{"formula": "MgNb2Ir3Sb3", "sg": "Cc", "xc": "r²SCAN", "B0 [GPa]": 163}
{"formula": "chalcopyrite MgSiN2", "experiment": "MgSiN2 (Pna21): bulk modulus 184 GPa (powder)", "xc": "r²SCAN+rVV10", "B0 [GPa]": 190}
{"formula": "KO3", "sg": "I4/mcm", "xc": "r²SCAN", "B0 [GPa]": 22}
{"formula": "TiTa2CN2", "sg": "P-3m1", "xc": "PET-OMAD-S (machine-learned potential)", "B0 [GPa]": 293}
{"formula": "Th2Ge", "sg": "I4/mcm", "xc": "r²SCAN", "B0 [GPa]": 83}
{"formula": "Lu2Pd2Pb", "sg": "P4/mbm", "xc": "r²SCAN", "B0 [GPa]": 96}
{"formula": "Fe2IrGa", "sg": "F-43m", "xc": "r²SCAN", "B0 [GPa]": 198}
{"formula": "Hf2TiCu4Si4", "sg": "Immm", "xc": "r²SCAN", "B0 [GPa]": 161}
{"formula": "YSc5Rh6", "sg": "Cmmm", "xc": "r²SCAN", "B0 [GPa]": 143}
{"formula": "Sc2CF2", "sg": "R-3m", "xc": "rVV10", "B0 [GPa]": 61}
{"formula": "MgZn3S3Te", "sg": "P3m1", "xc": "PET-MAD-S 1.6+D3(BJ) (machine-learned potential)", "B0 [GPa]": 64}
{"formula": "zircon-type YAsO4", "sg": "I41/amd", "experiment": "bulk modulus 142 GPa (zircon, powder, 300 K, high-pressure XRD)", "xc": "r²SCAN", "B0 [GPa]": 141}
{"formula": "Ti8Ga4N", "sg": "Pmmm", "xc": "r²SCAN", "B0 [GPa]": 129}
{"formula": "Mn3Fe4(PO4)6", "sg": "P-1", "xc": "r²SCAN+U", "B0 [GPa]": 94}
{"formula": "Ba2CuZn", "sg": "R3m", "xc": "GGA-PBEsol", "B0 [GPa]": 15}
{"formula": "Li2MgGeTe4", "sg": "I-4", "xc": "r²SCAN", "B0 [GPa]": 27}